Calculations on HgAg2SiSeS3 (Pc, no. 7) with r2SCANh yield a calculated band gap Eg of 1.88 eV.
With HSE06 hybrid DFT, we obtain for VMoO5 (P1) a calculated band gap Eg of 1.85 eV. In the lab, VMoO5 (P4/n) shows a band gap of 1.6 eV (photoacoustic spectroscopy).
Calculations on monoclinic silver dimolybdate with HSE06 hybrid DFT yield a calculated band gap Eg of 3.18 eV. Experimentally, Ag2Mo2O7 (P-1) has a band gap of 2.63 eV (diffuse reflectance).
Calculations on trirutile cobalt tantalate with RPBE yield a calculated band gap Eg of 0.78 eV. Experiment gives it an optical gap of 3.22 eV (taking the gap as direct, at an unstated temperature, by diffuse reflectance, on a powder).
With DFT (PBEsol), we obtain for WAl2O6 (P-31m, no. 162) (at 10 GPa) a calculated band gap Eg of 2.52 eV.
Calculations on Ca3(BO3)2 (Pnnm) with r2SCAN meta-GGA yield a calculated band gap Eg of 5.05 eV.
Calculations on LaAg5Ba2Se5S (Cm, no. 8) (-0.5% biaxial strain in the (010) plane) with DFT (PBEsol) yield a calculated band gap Eg of 1.09 eV.
Calculations on TiSb4 (Ibam, no. 72) (on the lattice of TiBi4) with HISS+SOC yield a calculated band gap Eg of 0.00 eV.
With BEEF-vdW, we obtain for CaZrTeO6 (P312) a calculated band gap Eg of 2.66 eV.
With DSH, we obtain for ZnCdMgSe3 (P6_3mc, no. 186) (at 6 GPa) a calculated band gap Eg of 2.86 eV.
Calculations on the (100) surface of Sc2NiIn2Sn4 (Cmmm) (8.5 Å film) with HSE06 hybrid DFT yield a calculated band gap Eg of 0.00 eV.
Calculations on Al2GaSb3 (P3m1, no. 156) with r2SCAN meta-GGA yield a calculated band gap Eg of 0.85 eV.
With HSE06 hybrid DFT, we obtain for Pt8Rh (I4/mmm, no. 139) (-1.5% uniaxial strain along [001]) a calculated band gap Eg of 0.00 eV.
With HSE06 hybrid DFT, we obtain for Y3BC3 (Cmcm) a calculated band gap Eg of 0.00 eV.
Calculations on orthopyroxene magnesium metagermanate with DFT (PBEsol) yield a calculated band gap Eg of 3.00 eV. When it is measured, the optical gap is 5.68 eV (polycrystal, 295 K, diffuse reflectance).
With r2SCAN meta-GGA, we obtain for Zn8Rh4Mg (I4/mmm, no. 139) a calculated band gap Eg of 0.00 eV.
Calculations on Hg3CaF8 (Pm-3m, no. 221) with HSE06 hybrid DFT yield a calculated band gap Eg of 3.47 eV.
Calculations on Ta2SiP (P4mm) (on the lattice of W2SiP) with HSE06 hybrid DFT yield a calculated band gap Eg of 0.00 eV.
Calculations on C8H14F2O5 (P-1, no. 2) with HSE06 hybrid DFT yield a calculated band gap Eg of 7.61 eV.
Calculations on Nd2Pr2NCl5 (C2/m, no. 12) with r2SCAN+rVV10 (remark: 4f levels left out) yield a calculated band gap Eg of 0.00 eV.
With HSE06 hybrid DFT, we obtain for BiTe (Fm-3m) (+1.5% biaxial strain in the (001) plane, other dimensions held) a calculated band gap Eg of 0.00 eV.
Calculations on Ni3Pt2Co2 (C2/m, no. 12) (+2.4% uniaxial strain along [010], other dimensions held) with DFT (PBEsol) yield a calculated band gap Eg of 0.00 eV.
With WC, we obtain for NiAs-type magnesium selenide (P6_3/mmc, no. 194) a calculated band gap Eg of 2.37 eV. When MgSe (zinc blende, F-43m) is measured, the band gap is 4.05 eV (300 K).
Calculations on C8H30N4O12P4 (P-1) with HSE06 hybrid DFT yield a calculated band gap Eg of 7.64 eV.